| formula | space group | case | method | result | experiment |
|---|---|---|---|---|---|
| alpha-Zr | P63/mmc | at 4.5 GPa | EAM (force field) | lowest zone-centre optic mode frequency (negative when imaginary) 77.89 1/cm | - |
| ZrOsSi | Ima2, No. 46 | - | r2SCAN meta-GGA | calculated density 10.78 g/cc; atomisation energy per atom 7.07 eV per atom; density of states at the Fermi energy 0.31 per eV per atom | - |
| NaAlH4 | I41/a, No. 88 | - | HSE06 hybrid DFT | calculated band gap E_g 5.8 eV | - |
| 0.95 µm of In4AsP3, doped to 1e15 cm⁻³ | - | - | DFT (PBEsol) | energy relative to the phase-separated binaries 4.5 meV per atom | - |
| YPd2Al | Fm-3m, No. 225 | - | r2SCAN meta-GGA | magnetic moment 0.0 Bohr magnetons per atom | - |
| cubic LiZnSb | - | - | HSE06 hybrid DFT | calculated band gap E_g 1.4 eV | - |
| LiRuZnIn | F-43m, No. 216 | - | a learned potential, on a structure that the potential relaxed and DFT didn't | mean atomic volume of the structure optimised with a machine-learned potential and not with DFT 15.09 Å3/atom; MLFF formation energy E_form of the MLFF-optimised structure without DFT re-optimisation -0.142 eV per atom; energy relative to competing phases from a machine-learning potential, on a geometry optimized with the potential but not with DFT 77 meV per atom | - |
| TiSiC2 | P3m1 | - | DFT-LDA | atomic volume 11 Å3/atom | - |
| MoVC2 | P-3m1, No. 164 | - | DFT (PBEsol) | electronic DOS in a window of about ±0.2 eV centered on the Fermi energy 0.717 states/eV per atom; mean Fermi velocity ⟨v_F⟩ 3.127 10⁵ m/s; orientationally averaged unscreened plasma frequency 5.051 eV; unscreened plasma energy in the basal plane 5.059 eV; free-carrier plasma energy in the c direction 5.037 eV; product of resistivity and electron mean free path, averaged over directions 7.262 10⁻¹⁶ Ω m² | - |
| NaTlF2 | R-3m | - | HSE06 hybrid DFT | calculated minimum direct band gap 3.68 eV | - |
| ZnGeO2 | Cmc21, No. 36 | - | mBJ | calculated band gap E_g 2.6 eV | - |
| ZnSi2C4 | R-3m | - | r2SCAN meta-GGA | ΔH_f 0.8 eV per atom | - |
| Al3PS3 | Pc, No. 7 | - | r²SCAN+rVV10 | ΔH_f -1.1 eV per atom | - |
| 2H-PbI2 | P-3m1 | (01-13) surface | rev-vdW-DF2 | surface energy σ 0.2 J m-2 | - |
| Zr2TiTcGe2 | Immm, No. 71 | - | a learned potential, harmonic, on a structure that the potential relaxed and DFT didn't | minimum optical mode frequency at Γ from a machine-learning force field (MLFF, imaginary modes negative) 121 1/cm; ω_max(Γ) (MLIP, no LO-TO splitting) 305 1/cm; lowest vibrational wavenumber among modes that double the unit cell (machine-learned force field, negative when imaginary) -40 1/cm; MLIP minimum phonon frequency ω_min (negative if imaginary, otherwise 0) -40 1/cm; maximum phonon frequency (machine-learning potential) 311 1/cm | - |
| Ba3Si2 | P43212, No. 96 | - | HSE06 hybrid DFT | calculated E_g (direct) 0.916 eV | - |
| SrLu2O4 | Fd-3m, No. 227 | - | HSE06 hybrid DFT | ΔH_f -3.4 eV per atom | - |
| cubic BAs | F-43m, No. 216 | +1.2% equibiaxial strain in (111) | DFT (PBEsol) | atomic volume 14 Å3/atom | unstrained BAs (F-43m): volume = 13.63 Å³/atom (diffraction) |
| BAs–BP alloy (10% BP) doped with Be to 10^19.2 cm⁻³, grown at 725 °C, anion share 1 and a hydrogen partial pressure of 10^−3.5 bar, with a post-growth anneal at 575 °C | - | - | VASP (PBEsol with hybrid band edges) | log10 of the p-type carrier density in 1/cm³ 19.20; solute supersaturation Δμ 0.270 eV | - |
| LiAgS | F-43m, No. 216 | - | HSE06 hybrid DFT | ΔH_f -0.8 eV per atom | - |
| Rb2Te5 | Cmcm, No. 63 | - | r²SCAN+rVV10 | calculated density 4.96 g/cc; signed distance to the hull of all other phases (positive above) -20 meV per atom; atomisation energy per atom 2.67 eV per atom | - |
| Rb2LiIrF6 | Fm-3m | gap: HSE06, wavelength: 589, thickness: 500 | r2SCAN meta-GGA | calculated Kane energy at the minimum direct band gap 0.00 eV | - |
| CsBiF4 | P21, No. 4 | - | rev-vdW-DF2 | ΔH_f -2.7 eV per atom | - |
| Ag2Hf3O7 | P63 | - | HSE06 hybrid DFT | calculated minimum direct band gap 3.70 eV; calculated E_g^SOC 3.65 eV; calculated density 9.32 g/cc; signed distance to the hull of all other phases (positive above) 176 meV per atom | - |
| SiGe | P3m1 | - | PET-OMAD-S (machine-learned potential) | G_H 45.58 GPa; VRH Young's modulus 114.0 GPa; single-crystal elastic constant C11 144.7 GPa; single-crystal elastic constant C12 46.81 GPa; single-crystal elastic constant C13 37.48 GPa; single-crystal elastic constant C33 151.9 GPa | - |
| CdZrO3 | R-3, No. 148 | - | DFT (PBEsol) | electron effective mass 0.51 m_e | - |
| Li2EuSiO4 | I-42m | - | r²SCAN+rVV10 | site magnetic moment (max.) 6.73 μ_B; magnetic polarization J 0.93 T; magnetic energy difference ΔE = E_other − E_FM (lowest-energy other order) 2 meV per magnetic atom | - |
| CdTe | Cmc21, No. 36 | - | DFT (PBEsol) | reciprocal of the direction-averaged inverse hole effective mass 0.164 m_e; G_H 13.58 GPa; VRH Young's modulus 36.73 GPa; highest phonon frequency at q = 0 for the cell used in the calculation 148.1 1/cm; Poisson's ratio (Hill) 0.352; longitudinal wave speed c_L in a polycrystal 3.199 km s⁻¹ | CdTe (F-43m): hole mass = 0.72 mₑ (of the heavy hole), shear modulus = 14.2 GPa, Poisson's ratio = 0.4; CdTe (zincblende, F-43m): Young's modulus = 37 GPa, longitudinal speed of sound = 3.4 km/s (300 K) |
| antifluorite Mg2Si | - | uniaxial strain ∥ [001]: +3%, transverse dimensions constant | PET-OMat-S (machine-learned potential) | strain energy per atom 7.205 meV per atom; σ_uniaxial (tensile > 0) 3.332 GPa | - |
| KTiF5 | Imma | - | r²SCAN+U | calculated density 2.78 g/cc; signed distance to the hull of all other phases (positive above) 14 meV per atom | - |
| rock-salt NaBr | - | +2% axial strain in the [001] direction | WC | atomic volume 27 Å3/atom | unstrained NaBr (Fm-3m): volume = 26.65 Å³/atom (305 K, diffraction) |
| CaPtN | P-6m2, No. 187 | - | r²SCAN+rVV10 | atomic volume 20 Å3/atom | - |